Calculated properties

With PBEsol, we obtain for rock salt NbC (under an applied pressure of 2.5 GPa) a direction-averaged CLTE at room temperature of 5.350 10⁻⁶/K, a macroscopic Grüneisen parameter at room temperature of 1.899, a heat capacity at constant pressure (300 K) of 37.28 J/(mol K) and a standard entropy at 298.15 K of 34.64 J/(mol K). As measured, NbC (Fm-3m) at ambient pressure has a heat capacity of 36.8 J/(mol K) (298 K) and a standard entropy of 37.26 J/(mol K) (298 K). As measured, NbC (face-centred cubic, Fm-3m) at ambient pressure has a linear thermal expansion coefficient of 6.84 10⁻⁶/K.

Calculations on TaIrRh2 [P4/mmm] with PET-OMAD-S (machine-learned potential) yield a lowest zone-centre optic mode frequency (negative when imaginary) of 126.3 cm-1, a direction-averaged CLTE at room temperature of 7.484 10⁻⁶/K, a macroscopic Grüneisen parameter at room temperature of 2.299, a heat capacity at constant pressure (300 K) of 96.20 J/(mol K) and a standard entropy at 298.15 K of 131.20 J/(mol K).

Calculations on hcp Lu with PET-OMAD-S (machine-learned potential) yield a lowest zone-centre optic mode frequency (negative when imaginary) of 65.85 cm-1, a direction-averaged CLTE at room temperature of 9.963 10⁻⁶/K, a linear thermal expansivity normal to the c-axis at room temperature of 8.377 10⁻⁶/K, a c-axis coefficient of thermal expansion (CTE) at room temperature of 13.14 10⁻⁶/K, a macroscopic Grüneisen parameter at room temperature of 0.941 and a heat capacity at constant pressure (300 K) of 24.80 J/(mol K). When it is measured, the linear thermal expansion coefficient is 9.9 10⁻⁶/K (hcp, 297 K, polycrystal average), the linear thermal expansion coefficient is 4.8 10⁻⁶/K (in the basal plane, 295 K, CRC Handbook rare-earth table), the linear thermal expansion coefficient is 19 10⁻⁶/K (hcp, single crystal, along c, 273 to 301 K), the Grüneisen parameter is 1.15 (hcp) and the heat capacity is 27.1 J/(mol K) (hcp, 293 K).

With PBEsol, harmonic, at constant volume, we obtain for Ba2Fe(CN)6 [P-3, No. 147] an isochoric heat capacity at T = 298 K from harmonic lattice dynamics (DFT-PBEsol) of 262 J/(mol K).

Calculations on Al3GaP4 [P-43m] with PBEsol yield a direction-averaged CLTE at room temperature of 3.369 10⁻⁶/K, a macroscopic Grüneisen parameter at room temperature of 0.513, a heat capacity at constant pressure (300 K) of 167.68 J/(mol K) and a standard entropy at 298.15 K of 180.16 J/(mol K).

With a learned potential, harmonic, at constant volume, on a structure that the potential relaxed and DFT didn't, we obtain for Hg2MoO4 [C2/c, No. 15] a harmonic heat capacity at 298 K by a learned potential of 140.0 J/(mol K).

Calculations on Hf2CN [P4/mmm, No. 123] with PBEsol yield a direction-averaged CLTE at room temperature of 5.621 10⁻⁶/K, a macroscopic Grüneisen parameter at room temperature of 1.706, a heat capacity at constant pressure (300 K) of 77.56 J/(mol K) and a standard entropy at 298.15 K of 81.32 J/(mol K).

With PBEsol, we obtain for CsCl-type LiHg [Pm-3m] a direction-averaged CLTE at room temperature of 36.27 10⁻⁶/K, a macroscopic Grüneisen parameter at room temperature of 1.932, a heat capacity at constant pressure (300 K) of 49.20 J/(mol K) and a standard entropy at 298.15 K of 79.46 J/(mol K).